Computed values

* orthorhombic MnNaO2 (Pmmn): r2SCAN+U largest atomic moment 3.32 μB [lab value: MnNaO2 (C2/m): ordered moment 2.92 μB (for Mn)]
* orthorhombic AuF7Ir (Imma): DFT (PBE) largest atomic moment 1.02 μB, magnetisation 0.00 T, size of the spin polarisation at Fermi level 0.0 %, lead of parallel spins over the best other order -22 meV per magnetic atom
* Na2CrMoO4 (R-3m): r2SCAN+U largest atomic moment 2.48 μB, magnetisation 0.00 T, lead of parallel spins over the best other order -127 meV per magnetic atom
* Sr3VO5 (P4/mmm): r2SCAN+U+rVV10 (remark: the magnetic order is undecided) largest atomic moment 0.81 μB, magnetisation 0.09 T, size of the spin polarisation at Fermi level 100 %, lead of parallel spins over the best other order 0.0 meV per magnetic atom